Calculated properties

formula & space group & system & functional & remark & result & expt. \\
\hline
thortveitite-type yttrium disilicate & - & temperature: 300 & r2SCAN meta-GGA & - & r2SCAN Boltzmann-transport lattice thermal conductivity κ$_{l}$ along the best-conducting direction at 300 K 10.81 W m-1 K-1; directionally averaged lattice thermal conductivity κ$_{l}$ at 300 K for a monoisotopic composition (Peierls–Boltzmann equation, r2SCAN) 8.31 W m-1 K-1; four-phonon contribution to the total scattering rate of heat-carrying phonons at 300 K (BTE, r2SCAN) 15.5 %; κ-weighted median phonon MFP (r2SCAN, BTE, 300 K) 35.8 nm; lattice thermal conductivity along the a axis at 300 K from the Boltzmann transport equation with r2SCAN 10.67 W m-1 K-1; lattice thermal conductivity along the b axis at 300 K (BTE, r2SCAN) 6.34 W m-1 K-1 & thermal conductivity = 6.3 W/(m K) (polycrystal, 295 K, steady-state thermoreflectance) \\
PbThMo$_{10}$Re$_{2}$Se$_{6}$S$_{10}$ & P$\bar{1}$, no. 2 & - & r2SCAN meta-GGA & - & r2SCAN Boltzmann-transport lattice thermal conductivity κ$_{l}$ along the best-conducting direction at 300 K 1.24 W m-1 K-1 & - \\
tetragonal silver mercury tin telluride (Ag2HgSnTe4) & No. 82 & temperature: 300 & r2SCAN+rVV10 & without scattering by electrons & r2SCAN Boltzmann-transport lattice thermal conductivity κ$_{l}$ along the best-conducting direction at 300 K 0.59 W m-1 K-1; directionally averaged lattice thermal conductivity κ$_{l}$ at 300 K for a monoisotopic composition (Peierls–Boltzmann equation, r2SCAN) 0.57 W m-1 K-1; lattice thermal conductivity along the a axis at 300 K from the Boltzmann transport equation with r2SCAN 0.59 W m-1 K-1; lattice thermal conductivity along the b axis at 300 K (BTE, r2SCAN) 0.59 W m-1 K-1; c-axis phonon thermal conductivity κ$_{ph}$ at T = 300 K (Boltzmann transport equation, r²SCAN meta-GGA) 0.54 W m-1 K-1 & - \\
bismuth germanate (Bi$_{4}$Ge$_{3}$O$_{12}$) & I$\bar{4}$3d, no. 220 & - & r2SCAN meta-GGA & - & r2SCAN Boltzmann-transport lattice thermal conductivity κ$_{l}$ along the best-conducting direction at 300 K 1.93 W m-1 K-1 & - \\
AgCu$_{2}$TaSe$_{4}$ & P$\bar{4}$2m, no. 111 & temperature: 300 & r2SCAN meta-GGA & - & r2SCAN Boltzmann-transport lattice thermal conductivity κ$_{l}$ along the best-conducting direction at 300 K 4.25 W m-1 K-1; directionally averaged lattice thermal conductivity κ$_{l}$ at 300 K for a monoisotopic composition (Peierls–Boltzmann equation, r2SCAN) 3.80 W m-1 K-1; four-phonon contribution to the total scattering rate of heat-carrying phonons at 300 K (BTE, r2SCAN) 18.4 %; κ-weighted median phonon MFP (r2SCAN, BTE, 300 K) 99.9 nm; lattice thermal conductivity along the a axis at 300 K from the Boltzmann transport equation with r2SCAN 4.25 W m-1 K-1; lattice thermal conductivity along the b axis at 300 K (BTE, r2SCAN) 4.25 W m-1 K-1 & - \\
gallium telluride (GaTe) & R3m, no. 160 & - & r2SCAN+D4 & - & r2SCAN Boltzmann-transport lattice thermal conductivity κ$_{l}$ along the best-conducting direction at 300 K 18.40 W m-1 K-1 & - \\
beryllium silicate (Be$_{2}$SiO$_{4}$) & P$\bar{4}$2m, no. 111 & temperature: 300 & r2SCAN meta-GGA & - & r2SCAN Boltzmann-transport lattice thermal conductivity κ$_{l}$ along the best-conducting direction at 300 K 126.14 W m-1 K-1; directionally averaged lattice thermal conductivity κ$_{l}$ at 300 K for a monoisotopic composition (Peierls–Boltzmann equation, r2SCAN) 94.28 W m-1 K-1; four-phonon contribution to the total scattering rate of heat-carrying phonons at 300 K (BTE, r2SCAN) 1.9 %; κ-weighted median phonon MFP (r2SCAN, BTE, 300 K) 79.2 nm; lattice thermal conductivity along the a axis at 300 K from the Boltzmann transport equation with r2SCAN 76.03 W m-1 K-1; lattice thermal conductivity along the b axis at 300 K (BTE, r2SCAN) 76.03 W m-1 K-1 & - \\
cubic magnesium germanide & - & - & r2SCAN meta-GGA & - & r2SCAN Boltzmann-transport lattice thermal conductivity κ$_{l}$ along the best-conducting direction at 300 K 10.15 W m-1 K-1; ratio of polycrystalline to single-crystal lattice thermal conductivity for 50 nm grains at 300 K in r2SCAN 63.2 % & - \\
InGaN2 & I-42d & temperature: 300 & r2SCAN+rVV10 & - & r2SCAN Boltzmann-transport lattice thermal conductivity κ$_{l}$ along the best-conducting direction at 300 K 65.83 W m-1 K-1; directionally averaged lattice thermal conductivity κ$_{l}$ at 300 K for a monoisotopic composition (Peierls–Boltzmann equation, r2SCAN) 67.57 W m-1 K-1; four-phonon contribution to the total scattering rate of heat-carrying phonons at 300 K (BTE, r2SCAN) 4.2 %; κ-weighted median phonon MFP (r2SCAN, BTE, 300 K) 216.5 nm; lattice thermal conductivity along the a axis at 300 K from the Boltzmann transport equation with r2SCAN 65.83 W m-1 K-1; lattice thermal conductivity along the b axis at 300 K (BTE, r2SCAN) 65.83 W m-1 K-1 & - \\
CaBeO2 & P3121 & - & r2SCAN meta-GGA & - & r2SCAN Boltzmann-transport lattice thermal conductivity κ$_{l}$ along the best-conducting direction at 300 K 10.54 W m-1 K-1 & - \\
stannite Cu$_{2}$ZnSiTe$_{4}$ & - & temperature: 300 & r2SCAN meta-GGA & - & r2SCAN Boltzmann-transport lattice thermal conductivity κ$_{l}$ along the best-conducting direction at 300 K 8.97 W m-1 K-1; directionally averaged lattice thermal conductivity κ$_{l}$ at 300 K for a monoisotopic composition (Peierls–Boltzmann equation, r2SCAN) 8.58 W m-1 K-1; four-phonon contribution to the total scattering rate of heat-carrying phonons at 300 K (BTE, r2SCAN) 14.9 %; κ-weighted median phonon MFP (r2SCAN, BTE, 300 K) 139.8 nm; lattice thermal conductivity along the a axis at 300 K from the Boltzmann transport equation with r2SCAN 8.97 W m-1 K-1; lattice thermal conductivity along the b axis at 300 K (BTE, r2SCAN) 8.97 W m-1 K-1 & - \\
Ag$_{3}$AuGa$_{4}$Te$_{8}$ & P222$_{1}$, no. 17 & - & r2SCAN+rVV10 & - & r2SCAN Boltzmann-transport lattice thermal conductivity κ$_{l}$ along the best-conducting direction at 300 K 0.57 W m-1 K-1 & - \\
chalcopyrite CdSnP2 & I-42d & - & r2SCAN+rVV10 & - & r2SCAN Boltzmann-transport lattice thermal conductivity κ$_{l}$ along the best-conducting direction at 300 K 16.92 W m-1 K-1; increase in lattice thermal conductivity on isotopic purification at 300 K (dispersion-corrected r2SCAN) 4.5 % & - \\
CaMg$_{2}$As$_{2}$ & P$\bar{3}$m1, no. 164 & - & r2SCAN+rVV10 & - & r2SCAN Boltzmann-transport lattice thermal conductivity κ$_{l}$ along the best-conducting direction at 300 K 7.74 W m-1 K-1 & - \\
MgScAlO$_{4}$ & R3m, no. 160 & - & r2SCAN meta-GGA & - & r2SCAN Boltzmann-transport lattice thermal conductivity κ$_{l}$ along the best-conducting direction at 300 K 26.22 W m-1 K-1 & - \\
Zn$_{2}$Sc$_{2}$O$_{5}$ & R3m, no. 160 & - & r2SCAN meta-GGA & - & r2SCAN Boltzmann-transport lattice thermal conductivity κ$_{l}$ along the best-conducting direction at 300 K 11.79 W m-1 K-1 & - \\
monticellite (CaMgSiO4) & Pnma & temperature: 300 & r2SCAN meta-GGA & - & r2SCAN Boltzmann-transport lattice thermal conductivity κ$_{l}$ along the best-conducting direction at 300 K 7.77 W m-1 K-1; directionally averaged lattice thermal conductivity κ$_{l}$ at 300 K for a monoisotopic composition (Peierls–Boltzmann equation, r2SCAN) 6.95 W m-1 K-1; four-phonon contribution to the total scattering rate of heat-carrying phonons at 300 K (BTE, r2SCAN) 5.0 %; κ-weighted median phonon MFP (r2SCAN, BTE, 300 K) 25.8 nm; lattice thermal conductivity along the a axis at 300 K from the Boltzmann transport equation with r2SCAN 5.08 W m-1 K-1; lattice thermal conductivity along the b axis at 300 K (BTE, r2SCAN) 7.77 W m-1 K-1 & thermal conductivity = 3.31 W/(m K) (polycrystal, 98.3% dense, 308 K, steady state on a machined disk) \\
Cs$_{5}$SnSbP$_{2}$ & Pnma, no. 62 & temperature: 300 & r2SCAN+rVV10 & - & r2SCAN Boltzmann-transport lattice thermal conductivity κ$_{l}$ along the best-conducting direction at 300 K 0.32 W m-1 K-1; directionally averaged lattice thermal conductivity κ$_{l}$ at 300 K for a monoisotopic composition (Peierls–Boltzmann equation, r2SCAN) 0.29 W m-1 K-1; four-phonon contribution to the total scattering rate of heat-carrying phonons at 300 K (BTE, r2SCAN) 18.9 %; κ-weighted median phonon MFP (r2SCAN, BTE, 300 K) 6.6 nm; lattice thermal conductivity along the a axis at 300 K from the Boltzmann transport equation with r2SCAN 0.30 W m-1 K-1; lattice thermal conductivity along the b axis at 300 K (BTE, r2SCAN) 0.32 W m-1 K-1 & - \\
Th(TeO3)2 & P21/c & - & r2SCAN meta-GGA & - & r2SCAN Boltzmann-transport lattice thermal conductivity κ$_{l}$ along the best-conducting direction at 300 K 1.72 W m-1 K-1 & - \\
ordered Mg$_{0.5}$Zn$_{0.5}$O & Pna2$_{1}$, no. 33 & temperature: 300 & r2SCAN meta-GGA & - & r2SCAN Boltzmann-transport lattice thermal conductivity κ$_{l}$ along the best-conducting direction at 300 K 28.58 W m-1 K-1; directionally averaged lattice thermal conductivity κ$_{l}$ at 300 K for a monoisotopic composition (Peierls–Boltzmann equation, r2SCAN) 27.08 W m-1 K-1; four-phonon contribution to the total scattering rate of heat-carrying phonons at 300 K (BTE, r2SCAN) 5.5 %; κ-weighted median phonon MFP (r2SCAN, BTE, 300 K) 161.1 nm; lattice thermal conductivity along the a axis at 300 K from the Boltzmann transport equation with r2SCAN 24.30 W m-1 K-1; lattice thermal conductivity along the b axis at 300 K (BTE, r2SCAN) 24.05 W m-1 K-1 & - \\
alpha-magnesium hydride & P4$_{2}$/mnm, no. 136 & temperature: 300 & r2SCAN meta-GGA & - & r2SCAN Boltzmann-transport lattice thermal conductivity κ$_{l}$ along the best-conducting direction at 300 K 47.84 W m-1 K-1; directionally averaged lattice thermal conductivity κ$_{l}$ at 300 K for a monoisotopic composition (Peierls–Boltzmann equation, r2SCAN) 44.21 W m-1 K-1; four-phonon contribution to the total scattering rate of heat-carrying phonons at 300 K (BTE, r2SCAN) 5.1 %; κ-weighted median phonon MFP (r2SCAN, BTE, 300 K) 39.7 nm; lattice thermal conductivity along the a axis at 300 K from the Boltzmann transport equation with r2SCAN 32.62 W m-1 K-1; lattice thermal conductivity along the b axis at 300 K (BTE, r2SCAN) 32.62 W m-1 K-1 & - \\
gallium(III) sulfide (Ga$_{2}$S$_{3}$) & R$\bar{3}$c, no. 167 & - & r2SCAN meta-GGA & - & r2SCAN Boltzmann-transport lattice thermal conductivity κ$_{l}$ along the best-conducting direction at 300 K 3.90 W m-1 K-1 & - \\
ordered K$_{0.5}$Na$_{0.5}$GaBiSb$_{3}$ & Pmn2$_{1}$, no. 31 & temperature: 300 & r2SCAN+rVV10 & - & r2SCAN Boltzmann-transport lattice thermal conductivity κ$_{l}$ along the best-conducting direction at 300 K 1.85 W m-1 K-1; directionally averaged lattice thermal conductivity κ$_{l}$ at 300 K for a monoisotopic composition (Peierls–Boltzmann equation, r2SCAN) 0.92 W m-1 K-1; four-phonon contribution to the total scattering rate of heat-carrying phonons at 300 K (BTE, r2SCAN) 15.1 %; κ-weighted median phonon MFP (r2SCAN, BTE, 300 K) 15.1 nm; lattice thermal conductivity along the a axis at 300 K from the Boltzmann transport equation with r2SCAN 1.85 W m-1 K-1; lattice thermal conductivity along the b axis at 300 K (BTE, r2SCAN) 0.47 W m-1 K-1 & - \\
As$_{2}$Te$_{2}$Se & P2$_{1}$/c, no. 14 & temperature: 300 & r2SCAN+rVV10 & - & r2SCAN Boltzmann-transport lattice thermal conductivity κ$_{l}$ along the best-conducting direction at 300 K 2.53 W m-1 K-1; directionally averaged lattice thermal conductivity κ$_{l}$ at 300 K for a monoisotopic composition (Peierls–Boltzmann equation, r2SCAN) 1.69 W m-1 K-1; four-phonon contribution to the total scattering rate of heat-carrying phonons at 300 K (BTE, r2SCAN) 8.7 %; κ-weighted median phonon MFP (r2SCAN, BTE, 300 K) 23.9 nm; lattice thermal conductivity along the a axis at 300 K from the Boltzmann transport equation with r2SCAN 2.52 W m-1 K-1; lattice thermal conductivity along the b axis at 300 K (BTE, r2SCAN) 0.74 W m-1 K-1 & - \\